Simulation summary

Q: What does r2SCAN meta-GGA give for the olivine-type Mg₂SiS₄ (1 2 1) surface (top layer S, then 2 S, from the bulk band edges)?
A: The surface electron affinity is 3.39 eV.

Q: What does r2SCAN meta-GGA give for the S1 Se1 Zn2 (112̄0) surface (R3m) (top layer S1 Se1 Zn2, then S1 Se1 Zn2, from the bulk band edges)?
A: The surface electron affinity is 3.93 eV.

Task: estimate the HSE06 hybrid DFT result for the MgSeO₃·2H₂O (0 0 1) surface (P2₁/c) (top layer O, then OH, from the bulk band edges).
Answer: surface electron affinity 1.72 eV

Q: What does r2SCAN meta-GGA give for a 2D form of ZrSe₂ (zirconium(IV) selenide) (on the lattice of ZrS2)?
A: The electron affinity is 5.22 eV.

Task: estimate the HSE06 hybrid DFT result for the Ag1 As1 Sr1 (101̄2) surface (P6₃/mmc) (top layer AgAs, then 2 Sr, from the bulk band edges).
Answer: surface electron affinity 2.85 eV

Task: estimate the DFT (PBEsol) result for the F6 Pb2 Sr1 (0 0 1) surface (Immm) (18.6 Å film).
Answer: surface electron affinity 2.11 eV

Q: What does r2SCAN meta-GGA give for the β-lithium beryllium silicate (0 1 1) surface (top layer half a plane of Li, then LiO, from the bulk band edges)?
A: The surface electron affinity is -0.41 eV.

Task: estimate the LDA+SOC result for a 2D form of Pt1 S1 Se3 Zr1 (Cm) (2 layers) (remark: doubtful).
Answer: surface electron affinity 5.01 eV

Q: What does HSE06 hybrid DFT give for the (1 0 0) face of Ag₂PO₃F (silver fluorophosphate) (C2/c) (top layer O (out of OF), then P, O, F (out of OF) and Ag, from the bulk band edges)?
A: The surface electron affinity is 5.60 eV.

Task: estimate the r²SCAN+rVV10 result for the (1 0 1̄) face of Bi₂Se₃ (bismuth triselenide) (P2₁/m) (top layer Se, then Se and Bi, from the bulk band edges).
Answer: surface electron affinity 4.43 eV

Task: estimate the r2SCAN meta-GGA result for the Ba1 Ga1 Gd1 O7 Zn3 (101̄0) surface (P6₃mc) (top layer half a plane of O, then BaGdZn, from the bulk band edges).
Answer: surface electron affinity 2.77 eV

Task: estimate the r2SCAN meta-GGA result for the Ba3 N7 P3 (1 0 0) surface (P2/c) (top layer half a plane of Ba, then N, from the bulk band edges).
Answer: surface electron affinity -0.46 eV

Q: What does r2SCAN meta-GGA give for the (100) surface of SnS (I4/m) (5.5 Å film)?
A: The surface electron affinity is 3.71 eV.
Experimentally, SnS (orthorhombic (GeS-type, Pnma)) has a surface electron affinity of 3.78 eV ((100) face, photoemission plus optical absorption).

Task: estimate the r²SCAN+rVV10 result for the CuC₂NH₂Br (1 1 1̄) surface (P1̄) (top layer Cu, then NH, from the bulk band edges).
Answer: surface electron affinity 3.98 eV

Task: estimate the r²SCAN+rVV10 result for the (010) surface of C6H12Ga4O18P6 (P-1) (ending in Ga over O, from the bulk band edges).
Answer: surface electron affinity 2.34 eV

Task: estimate the r2SCAN meta-GGA result for the Mn2 S4 Sn1 (2 0 1) surface (Cmmm) (top layer Mn2 S4 Sn1, then Mn2 S4 Sn1, from the bulk band edges).
Answer: surface electron affinity 4.89 eV